Calculated properties

RbBa3Bi4O12 (Im-3m, cubic); r2SCAN; smallest eigenvalue of the plasma frequency tensor: 3.79 eV; solar absorptance of a flat surface: 51 %; −ε_1/ε_2 at 633 nm: 0.00; R at 633 nm: 1 %; luminous transmittance in daylight (10 nm film): 91 %; absolute reflectance anisotropy between polarizations at 633 nm: 0 points
In2AlP2As (I-4m2, tetragonal); LDA; elastic constant C13: 57.86 GPa; elastic constant C33: 101.3 GPa; elastic constant C44: 45.92 GPa; VRH Poisson's ratio: 0.293; Vickers hardness H_V from an empirical formula: 5.330 GPa; polycrystalline P-wave velocity: 5.132 km/s
Cs3AuPb4 (Pmmn, orthorhombic), temperature: 300; Boltzmann equation in PET-MAD, on a structure that the potential relaxed and DFT didn't; average lattice thermal conductivity at 300 K from the Boltzmann transport equation with a machine-learned potential: 0.38 W/m-K; MLIP-BTE lattice thermal conductivity κ_L in the best-conducting direction at 300 K: 0.52 W/m-K; lattice contribution to the thermal conductivity at 300 K, minimized over direction (Boltzmann equation, ML interatomic potential): 0.31 W/m-K; lattice thermal conductivity anisotropy ratio κ_max/κ_min at 300 K (BTE, machine-learned potential): 1.69; average isotopically pure lattice thermal conductivity at 300 K (BTE, machine-learning potential): 0.38 W/m-K; average fractional linewidth Γ/ω at T = 300 K from the phonon BTE with an ML potential: 5.3 %
silver subfluoride (Ag2F), +2% strain along [1-100], no Poisson relaxation; PBEsol (remark: without LO-TO splitting); maximum zone-center phonon frequency (no LO-TO splitting): 244 cm^-1
RbLiO (P4/nmm, tetragonal); LDA; lowest zone-centre optic mode frequency (negative when imaginary): 74.41 cm^-1
PdSeS (P212121, orthorhombic); r²SCAN+rVV10; static dielectric constant: 14.1
zincblende AlAs, -2% (111) biaxial strain; PBEsol; cell volume per atom: 22.3 Å^3/atom; vs measured: unstrained AlAs (F-43m): volume = 22.67 Å³/atom (diffraction)
SrPtCl6 (R-3m, rhombohedral); r²SCAN+D3; magnetic moment: 0.00 Bohr magnetons per atom